Q: What does r2SCAN give for Tb2Pd2Sn (space group P4/mbm)?
A: The unscreened Drude plasma frequency ħω_p is 4.21 eV, the lowest bare plasma energy over all polarisations is 3.57 eV, the lowest plasmon excitation energy is 12.70 eV, the opaque-surface solar absorptance α_sol is 43 %, the visible light transmittance of a 10 nm film is 29 % and the width of the hyperbolic region is 0.00 eV.

Task: estimate the r2SCAN result for LaPd4In6 (space group P-6m2).
Answer: product of resistivity and electron mean free path along the least favourable axis 22.1 ×10⁻¹⁶ Ω m²

Q: What does r2SCAN give for TaRu6In5 (space group Cmmm)?
A: The Drude plasma frequency is 4.22 eV, the RMS Fermi velocity is 4.40 ×10⁵ m/s, the product of resistivity and mean free path is 13.2 ×10⁻¹⁶ Ω m², the plasma frequency along the direction where it is lowest is 3.77 eV, the highest plasma frequency ωp in any direction is 4.79 eV and the ρ × λ (best axis) is 10.9 ×10⁻¹⁶ Ω m².

Q: What does r2SCAN give for ordered GeTe0.2Se0.8 (space group C2/m)?
A: The elastic modulus c11 is 100 GPa, the elastic modulus c12 is 42.1 GPa, the elastic modulus c13 is 21.1 GPa, the elastic modulus c22 is 118 GPa, the elastic modulus c23 is 12.0 GPa and the elastic modulus c33 is 106 GPa.

Task: estimate the r²SCAN with HSE06 band edges result for Ti3Pd5 on GaAs(001) (remark: this method failed its lab check).
Answer: n-type SBH 0.74 eV and p-type SBH 0.49 eV

Q: What does r²SCAN+rVV10 give for AgFe2GaTe4 (space group I-42m)?
A: The highest spin moment in any atom-centred sphere is 3.26 μ_B, the average spin splitting in the highest 1 eV of occupied states is 0.020 eV, the average spin splitting within 1 eV above the conduction band minimum is 0.025 eV and the total energy of the lowest non-AM ordering minus that of the lowest AM ordering is 8.6 meV per magnetic atom.

Task: estimate the HSE06 result for LaFeWO6 (space group Pc).
Answer: largest unsigned sphere-projected magnetic moment among iron sites 4.04 μ_B

Task: estimate the r²SCAN+rVV10 result for OsC2O2I2 (space group P2_1/c).
Answer: D_calc 4.94 g/cm³, signed distance to the hull of all other phases (positive above) 12 meV atom⁻¹ and energy of cohesion 5.21 eV/atom

Q: What does PBEsol give for Al5AsSb4 (space group R3m) (at 0.5 GPa)?
A: The mean atomic volume is 27.8 Å³ per atom.

Q: What does r2SCAN give for Mn4FeGe (space group Cmmm)?
A: The elastic modulus c44 is 106 GPa, the elastic modulus c55 is 20.4 GPa and the elastic modulus c66 is 111 GPa.

Q: What does r2SCAN give for amorphous Si94P6 oxide (remark: a learned potential made the glass)?
A: The ε(0) is 3.87.

Q: What does HSE06 give for Al vacancy in InAl7N8 (space group Cm) (site 2a at 0.09 0 0.67)?
A: The charge-state transition level (2-/3-) referenced to the VBM is 2.58 eV and the charge-state transition level (2-/3-) under the CBM is 1.97 eV.

Task: estimate the r2SCAN result for Cd(SH)Cl (space group Pmn21).
Answer: Cd 4d orbital occupancy per atom 10, VBM-referenced center of mass of the occupied Cd 4d partial DOS -7.49 eV, H 1s orbital occupancy per atom 0.5, VBM-referenced center of mass of the occupied H 1s partial DOS -4.69 eV, S 3p orbital occupancy per atom 4.9 and VBM-referenced center of mass of the occupied S 3p partial DOS -2.46 eV

Measurements on FeVO4 (Cmcm) find a volume of 11.86 Å³/atom (diffraction).
Task: estimate the r²SCAN+U result for FeVO4 (space group P-1).
Answer: mean atomic volume 15.3 Å³ per atom

Task: estimate the r2SCAN result for TiAl4C4 (space group P-3m1).
Answer: mean atomic volume 11.1 Å³ per atom

Q: What does r²SCAN+rVV10 give for Rb2PdTe2 (space group Immm)?
A: The Rb 4p orbital occupancy per atom is 6.0, the VBM-referenced center of mass of the occupied Rb 4p partial DOS is -11.53 eV, the Pd 4d orbital occupancy per atom is 9.3, the VBM-referenced center of mass of the occupied Pd 4d partial DOS is -2.34 eV, the Te 5s orbital occupancy per atom is 1.8 and the VBM-referenced center of mass of the occupied Te 5s partial DOS is -10.50 eV.

Task: estimate the r2SCAN result for NiGa2 (space group Fm-3m) (remark: metallic, and in good metals electrons carry most of the heat).
Answer: bulk/shear modulus ratio 2.79, longitudinal sound velocity vL 4.96 km s⁻¹, speed of sound (transverse waves) 2.44 km s⁻¹, average sound speed v_avg 2.74 km s⁻¹, θD 332 K and minimum lattice thermal conductivity 0.91 W m⁻¹ K⁻¹

Task: estimate the HSE06 result for magnesium at an interstitial site in a-Si2N2O (remark: this method failed its lab check in oxides; a learned potential made the glass).
Answer: CTL standard deviation across sites, (+2/0), relative to E_VBM 0.33 eV

Task: estimate the r2SCAN result for BaCu3Zn (space group P2_1/m).
Answer: N(EF) 0.49 per eV per atom

Q: What does r²SCAN+rVV10 give for Rb3Bi3US8 (space group R-3m)?
A: The m* of holes parallel to the (001) plane is 13 m_e.

Task: estimate the r²SCAN+U result for Rb2LiFeF6 (space group Fm-3m).
Answer: mean Rb Bader volume 21.6 Å3, mean Li Bader volume 3.4 Å3, mean Fe Bader volume 7.2 Å3 and mean F Bader volume 14.0 Å3

Task: estimate the r²SCAN+U+rVV10 result for V3SBr4Cl3 (space group Cm).
Answer: mean Bader charge on vanadium atoms 1.65 e, mean Bader charge on sulfur atoms -0.92 e, mean Bader charge on bromine atoms -0.55 e and mean Bader charge on chlorine atoms -0.61 e

Q: What does r2SCAN give for Ni6Ge2Si(10-10) (space group P-62m) (11.1 Å film) (remark: doubtful: it includes the strain energy of another functional's geometry)?
A: The γ_surf is 1.88 J m⁻².

Experimentally, SiO2 (phase not stated) has a band gap of 9.0 eV (indirect).
Task: estimate the RS-DDH result for SiO2 (space group P6_322).
Answer: calculated bandgap energy 9.96 eV

Task: estimate the r2SCAN result for the Mössbauer hyperfine parameters of 121Sb in Pd5BiSb (space group P4/mmm).
Answer: Sb isomer shift δ (vs. InSb) 1.98 mm/s, quadrupole coupling eQV_zz at the Sb site -0.79 mm/s, EFG Vzz (Sb) 1.81 ×10²¹ V/m² and electric field gradient asymmetry η at the antimony nucleus 0.00

Task: estimate the r2SCAN result for MgZnPtO4 (space group Imma) (at 300 K).
Answer: cubic anharmonic force as a percentage of the harmonic force at classical thermal displacements 15, percent of heat-carrying phonon scattering due to four-phonon processes 6 and tunnelling contribution as a percentage of thermal conductivity 1

Q: What does r²SCAN+rVV10 shifted to the HSE06 gap give for Cu(IO3)2·2H2O (space group P2_1/c)?
A: The real part of the refractive index for E ∥ b at 589 nm is 1.76, the refractive index at 589 nm at 22° to the c axis is 1.91 and the index of refraction at 36° to the a-axis for a wavelength of 589 nm is 1.96.

Task: estimate the r2SCAN result for PuRe2SiC (space group Cmcm).
Answer: mean atomic volume 15.7 Å³ per atom

Task: estimate the PBEsol, for the best-conducting or the mean polarisation result for Y6In2O (space group Fm-3m) (wavelength: 555, thickness: 200) (remark: above a zero of ε1 at 0.34 eV that is too damped to count).
Answer: lowest plasmon energy for the most conductive or the average polarisation 12.75 eV

Task: estimate the r2SCAN result for MoNiPt6 (space group P4/mmm).
Answer: N(EF) 0.90 per eV per atom

Task: estimate the r²SCAN+SOC result for TlPd2S3 (space group R-3m).
Answer: spin splitting ΔEVB 0.00 meV, linear-in-k valence-band spin-splitting parameter 0.00 eV Å, SOC-induced conduction-band spin splitting 0.00 meV and conduction-band spin-splitting coefficient α 0.00 eV Å

Task: estimate the r²SCAN+rVV10 result for fcc Rh(111)/tetragonal BAsO4(100), fit 2 (remark: this method failed a lab check: work of separation).
Answer: work of separation 0.460 J m⁻²